DFT results

formula; space group; system; functional; remark; result; experiment
silver zinc palladium fluoride (Ag2ZnPdF6); P2_1/c; -; r²SCAN; -; "me*[010] 1.9 m₀; electron effective mass me* at 4° from a 18 m₀"; -
Mg4CuGa; I422; at 6 GPa; HSE06; -; calculated band gap Eg 0.00 eV; -
rubidium aluminum silicide (RbAlSi); P6_3/mmc; -; r²SCAN; -; atomic volume 30.4 A^3/atom; -
ZrTaNb6; Amm2; -; r²SCAN; -; "C44 24.0 GPa; C55 48.4 GPa; C66 13.0 GPa"; -
europium palladium phosphide (EuPd2P2); I4/mmm; -; r²SCAN; -; "free-carrier plasma frequency 3.68 eV; square root of the mean-square Fermi velocity 4.25 ×10⁵ m/s; ρλ 16.2 ×10⁻¹⁶ Ω m²; minimum plasma energy ħω_p 3.40 eV; largest principal value of ωp 4.18 eV; resistivity scaling figure of merit ρλ for the best axis 13.0 ×10⁻¹⁶ Ω m²"; -
Mg2(PO4)(OH)·3H2O; P2_1/c; -; r²SCAN; -; atomic volume 8.5 A^3/atom; volume 8.60 Å³/atom (293 K, diffraction)
FeNi; I41/amd; -; r²SCAN; -; shortest Fe–Ni bond length 2.48 angstrom; -
ZnTe; F-43m; Au migration by the interstitial mechanism, zinc-blende, charge +1; r²SCAN; The lowest form's or the saddle's largest moves, in the smaller cell and then in HSE06, add up to over 0.8 Å, so HSE06's value is less sure; three-dimensional migration energy 0.28 eV; -
BiAsSe3; P2_1/m; -; r2SCAN shifted to the HSE06 gap + SOC; -; "calculated excess of the optical onset over the energy gap 0.45 eV; threshold energy for direct absorption of 10 per micrometer 1.05 eV; linear absorption coefficient (direct transitions, 589 nm) 47 per μm; photovoltaic efficiency limit of a 0.5 μm film from direct optical transitions 5.7 %"; -
magnesium iridium boride (Mg2Ir6B); Fm-3m; -; r²SCAN; -; Fermi-level density of states 0.71 per eV per atom; -
Sr2NiPd; P63/mmc; -; PBEsol; -; magnetic moment per atom 0.05 μB/atom; -
sodium ytterbium niobium oxide (Na2YbNb2O7); Imm2; -; r²SCAN; -; "free-carrier plasma frequency 1.48 eV; square root of the mean-square Fermi velocity 1.31 ×10⁵ m/s; ρλ 69.9 ×10⁻¹⁶ Ω m²; minimum plasma energy ħω_p 0.02 eV; largest principal value of ωp 1.87 eV; resistivity scaling figure of merit ρλ for the best axis 44.2 ×10⁻¹⁶ Ω m²"; -